r2SCAN meta-GGA run on K3CdH5 (I4/mcm) finished: bulk over shear modulus = 1.38, longitudinal sound speed = 3.78 km/s, transverse sound speed = 2.30 km/s, mean sound speed = 2.54 km/s, Debye temperature = 285 K, minimum lattice thermal conductivity = 0.66 W/(m K)
r2SCAN meta-GGA run on LaSc2Au4Al (R-3m, no. 166) finished: states at Fermi level with spin-orbit coupling = 0.44 per eV per atom
r2SCAN+rVV10 run on wurtzite InBi (remark: metallic, and in good metals electrons carry most of the heat) finished: bulk over shear modulus = 2.38, longitudinal sound speed = 2.90 km/s, transverse sound speed = 1.51 km/s, mean sound speed = 1.68 km/s, Debye temperature = 149 K, minimum lattice thermal conductivity = 0.29 W/(m K); vs expt.: InBi (P4/nmm): Debye temperature 139.8 K (calorimetric, low-temperature specific heat)
HSE06 hybrid DFT run on glassy Zr33.33O66.67, europium incorporated on the zirconium site, site-averaged (remark: this method missed its lab check; a learned potential made the glass) finished: vertical level above valence band (charge 0 to -1) = 2.69 eV, vertical level below conduction band (charge 0 to -1) = 2.57 eV, vertical level above valence band (charge -1 to -2) = 5.05 eV, vertical level below conduction band (charge -1 to -2) = 0.16 eV, vertical level above valence band (charge -2 to -1) = 3.11 eV, vertical level below conduction band (charge -2 to -1) = 2.10 eV
HSE06+BSE run on MnSiO3 (R-3, no. 148), -0.8% (0001) biaxial strain finished: binding energy of the lowest direct exciton = 1.184 eV, energy of the lowest bright exciton = 4.169 eV, refractive index at 589 nm with excitons = 1.874; vs expt.: unstrained MnSiO3 (rhodonite, P-1): refractive index 1.73 (at 589 nm, anisotropic crystal)
r2SCAN with spin–orbit coupling run on NbFePt6 (P4/mmm, no. 123) finished: magnetic anisotropy constant = 0.20 MJ/m³, magnetic anisotropy energy = 0.15 meV per magnetic atom
r2SCAN+SOC run on ZrTiAg (I4mm) finished: formation energy = -0.1 eV/atom
r2SCAN meta-GGA run on TaVGeC (P-6m2) finished: field gradient Vzz (Ta) = 5.08 ×10²¹ V/m², field gradient's asymmetry (Ta) = 0.00, quadrupole coupling size (Ta) = 389 MHz, highest NQR line (Ta) = 83.4 MHz, field gradient Vzz (V) = -0.46 ×10²¹ V/m², field gradient's asymmetry (V) = 0.00
r2SCAN meta-GGA run on Sc2ZrNbO (P4/mmm, no. 123) finished: field gradient Vzz (O) = 2.04 ×10²¹ V/m², field gradient's asymmetry (O) = 0.00, quadrupole coupling size (O) = 1.26 MHz, highest NQR line (O) = 0.379 MHz
r2SCAN+U+rVV10 run on Fe2VBr8 (C2/m, no. 12) finished: mean electron effective mass = 15.00 m_e
MACE-MPA-0 (machine-learned potential) run on Ba3HfZr2O9 (P-3m1, no. 164) finished: volume = 15 Å³/atom
r2SCAN shifted to the HSE06 gap run on AcCuOsO6 (P1) finished: refractive index at 589 nm (at 33° from c) = 2.07, refractive index at 589 nm (at 38° from a) = 2.59, refractive index at 589 nm (nearly perpendicular to the ac plane) = 3.24
r2SCAN meta-GGA run on Sc3SeS2 (Immm, no. 71) finished: reflectance (450 nm) = 16 %, reflectance (550 nm) = 56 %, reflectance (633 nm) = 71 %, reflectance (650 nm) = 73 %
r2SCAN meta-GGA run on α-NaNH2 finished: static dielectric constant = 5
r2SCAN+rVV10 run on graphite–ML SnS2 interface finished: unrelaxed work of separation = 0.296 J/m², spacing = 3.40 Å, work function of the contact = 4.41 eV, change of vacuum level on adding the sheet = 0.783 eV
r2SCAN meta-GGA run on La2SiO4(CN2) (P-1) finished: energy above hull = 0.0 meV/atom, cohesive energy = 6.71 eV/atom, density = 4.83 g/cm³
r2SCAN+rVV10 run on CaBi(PO4)Cl2 (P-1, no. 2) finished: bulk modulus = 37 GPa
r2SCAN meta-GGA run on LaMnFeGe2 (I-4m2, no. 119) finished: density of states within about 0.2 eV of the Fermi level = 0.573 states/eV per atom, spin polarisation near the Fermi level = -44.15 %, largest spin moment on one atom = 3.775 μB
r2SCAN+rVV10 run on AgCuAl2Te4 (I-42m, no. 121) finished: mean on site force constant (Ag) = 63 N/m, mean on site force constant (Cu) = 70 N/m, mean on site force constant (Al) = 127 N/m, mean on site force constant (Te) = 127 N/m
r2SCAN meta-GGA run on Mg5IrAu2 (Pbam, no. 55) finished: reflectance (450 nm) = 66 %, reflectance (550 nm) = 69 %, reflectance (633 nm) = 68 %, reflectance (650 nm) = 69 %
r2SCAN meta-GGA run on Y2Rh2Sn (C2/c, no. 15) finished: shear modulus = 33.5 GPa, Young's modulus = 91.1 GPa, Poisson ratio = 0.36, density = 7.83 g/cm³, hydrostatic bulk modulus = 109 GPa, universal anisotropy index = 0.46
r2SCAN meta-GGA run on Ca2Fe7O11 (C2/m) finished: shear modulus = 78 GPa, Young's modulus = 205 GPa
r2SCAN meta-GGA run on RhPt2Ge4 (C2/m, no. 12) finished: states at the Fermi level per eV per atom of its element (Rh 4d) = 0.32, states at the Fermi level per eV per atom of its element (Pt 5d) = 0.13, states at the Fermi level per eV per atom of its element (Ge 4s) = 0.032, states at the Fermi level per eV per atom of its element (Ge 4p) = 0.18
r2SCAN meta-GGA run on Fr3FeH6 (Fm-3m, no. 225) finished: energy above hull = 0.0 meV/atom, density = 6.23 g/cm³, formation energy with spin-orbit coupling = -0.128 eV/atom